Calculated properties

We ran HSE06 on In₂P₂S₂TeSe₅ (space group P1) and found that its computed VBM–CBM gap is 2.25 eV. When AlTi₂VO₆ (space group P1) is calculated with HSE06, the computed VBM–CBM gap is 1.61 eV. When SrMg₂Ga₂N₄ (space group P4/m) is calculated with r2SCANh, the computed VBM–CBM gap is 2.89 eV. We ran HSE06 on Cs₃CeAc₃S₈ (space group R-3m) and found that its computed VBM–CBM gap is 2.53 eV. We ran HSE06 on MnNi₅Ga₆ (space group Immm) (remark: not the ground state) and found that its computed VBM–CBM gap is 0.00 eV. We ran r2SCAN+U on Sr8MgV3O16 (space group C2/m) and found that its computed VBM–CBM gap is 1.04 eV. When AlV₃O₉ (space group C2/c) is calculated with HSE06, the computed VBM–CBM gap is 3.90 eV. We ran GFN1-xTB (tight binding) on W₂Mo₂S₇Se (space group P3m1) (biaxial ε∥ = +0.75%, (0001) plane) (remark: doubtful: it relaxed to a cell whose proportions differ from the given one's by over 8%) and found that its computed VBM–CBM gap is 0.46 eV. We ran HSE06 on Fr2AmF6 (space group P-3m1) and found that its computed VBM–CBM gap is 3.44 eV. When Ca3La2N4 (space group Cm) is calculated with r²SCAN, the computed VBM–CBM gap is 0.26 eV. When GdSiO (space group C2/m) (+2% [11-20] uniaxial strain) is calculated with r²SCAN, the computed VBM–CBM gap is 0.56 eV. We ran HSE06 on LiLaPu₂N₄ (space group Cmcm) and found that its computed VBM–CBM gap is 0.29 eV. When BiSb₃Te₆ (space group R-3m) is calculated with GW (G₀W₀@r2SCAN), the computed VBM–CBM gap is 0.56 eV. In the lab, BiSb3Te6 (alloy, R-3m) shows a band gap of 0.17 eV (FTIR absorption edge). We ran HSE06 on chalcopyrite CdSnP2 (space group I-42d) (-1.5% biaxial strain in the (001) plane) and found that its computed VBM–CBM gap is 1.31 eV. In the lab, unstrained CdSnP2 (I-42d) shows a band gap of 1.23 eV (77 K, direct, A transition, photoluminescence). We ran HSE06 on a (101)-oriented YTOS surface (space group I4/mmm) (7.4 Å thick film) and found that its computed VBM–CBM gap is 2.41 eV. As measured, bulk Y2Ti2O5S2 (I4/mmm) has a band gap of 1.9 eV. We ran r2SCANh on CrCl2 (space group Pnnm) and found that its computed VBM–CBM gap is 2.86 eV. We ran r²SCAN on TlPa(BO₃)₂ (space group C2/c) and found that its computed VBM–CBM gap is 3.36 eV. When Ba3Sr3NbO8 (space group R-3m) is calculated with HSE06, the computed VBM–CBM gap is 0.00 eV. We ran r²SCAN on NaInSe2 (space group R-3m) and found that its computed VBM–CBM gap is 1.49 eV. When TaPtTe₅ (space group Cmcm) is calculated with LDA, the computed VBM–CBM gap is 0.00 eV. When Ti₃Cu (space group Fm-3m) is calculated with HSE12s, the computed VBM–CBM gap is 0.00 eV. When PtN2 (space group Pa-3) is calculated with HISS, the computed VBM–CBM gap is 3.38 eV. We ran HSE06 on Sr3In2Si2 (space group Immm) and found that its computed VBM–CBM gap is 0.00 eV. We ran SCAN+rVV10 on Ta₃Nb (space group Fm-3m) and found that its computed VBM–CBM gap is 0.00 eV.